Simulation summary

At the r2SCAN level, tetragonal Sr2ScSbO6 (I4/m) shows a density of 5.58 g/cm³. Experiment gives Sr2ScSbO6 (tetragonal) a density of 5.49 g/cm³.

At the PBEsol level, CuPtNiGa (P4/nmm) shows a density of 12.74 g/cm³, a mean distance to the nearest neighbour of 2.524 Å, a lattice constant a of 3.875 Å, a lattice constant c of 6.718 Å and a mean distance from the Cu site to its 12 nearest neighbours of 2.578 Å.

At the r2SCAN level, GaCr2V2S8 (Imm2) shows a density of 3.69 g/cm³.

According to r2SCAN+rVV10, orthorhombic CrRuO5 (Pnma) has a density of 4.34 g/cm³, an energy above competing phases of 29 meV/atom, a cohesive energy of 5.00 eV/atom and a states at Fermi level of 0.12 per eV per atom.

According to r2SCAN, tetragonal Ag2CuAsSe4 (I-42m) has a density of 5.71 g/cm³, a cohesive energy of 2.93 eV/atom and a states at Fermi level of 0.12 per eV per atom.

At the r2SCAN level, orthorhombic HgBeF4 (Cmcm) shows a density of 6.02 g/cm³, an energy above competing phases of 36 meV/atom and a cohesive energy of 3.82 eV/atom.

At the r2SCAN level, BeGeS2Cl2 (I41/a) shows a density of 2.39 g/cm³, an energy above competing phases of 35 meV/atom and a cohesive energy of 3.69 eV/atom.

At the r2SCAN+rVV10 level, amorphous TaMgHfOx (Ta:Mg:Hf = 54:37:9) (remark: a learned potential made the glass) shows a density of 7.00 g/cm³.

At the r2SCAN+rVV10 level, tetragonal Ca3MgTeSe3 (P4/mmm) shows a density of 4.07 g/cm³, an energy above competing phases of 40 meV/atom and a cohesive energy of 4.36 eV/atom.

At the r2SCAN level, chalcopyrite LiGaTe2 (I-42d) shows a density of 4.59 g/cm³, an energy above competing phases of -30 meV/atom and a cohesive energy of 2.98 eV/atom.

According to r2SCAN, triclinic TaWFeCoGeSi (P1) has a density of 11.03 g/cm³ and a cohesive energy of 5.92 eV/atom.

At the r2SCAN level, W2Al3C5 (R-3m) shows a density of 8.437 g/cm³, a mean distance to the nearest neighbour of 2.118 Å, a lattice constant a of 3.022 Å, a lattice constant c of 37.98 Å and a mean distance from the Al site to its 6 nearest neighbours of 2.159 Å.

According to r2SCAN+rVV10, amorphous Si-Al-O-N (cation ratio Si:Al = 73:27, N/(N+O) = 0.36) (remark: a learned potential made the glass) has a density of 2.815 g/cm³, a Young's modulus of 150.645 GPa, a mean coordination of the cations of 4.025, a mean bond length of 1.714 Å and a formation energy of -2.244 eV/atom.

At the PBEsol level, tetragonal Gd2SbO2 (I4/mmm) shows a density of 7.928 g/cm³, a mean distance to the nearest neighbour of 2.487 Å, a lattice constant a of 3.844 Å, a lattice constant c of 13.28 Å and a mean distance from the Gd site to its 4 nearest neighbours of 2.240 Å. Measurements on it find a = 3.89 Å (single crystal, 293 K, single-crystal X-ray diffraction).

At the r2SCAN+U level, orthorhombic AgCuFeCrO4 (Pmm2) shows a density of 6.09 g/cm³ and an energy above competing phases of 30 meV/atom.

At the r2SCAN+rVV10 level, tetragonal FeNiGa4 (P4/mmm) shows a density of 7.29 g/cm³, an energy above competing phases of 52 meV/atom, a cohesive energy of 3.86 eV/atom and a states at Fermi level of 0.40 per eV per atom.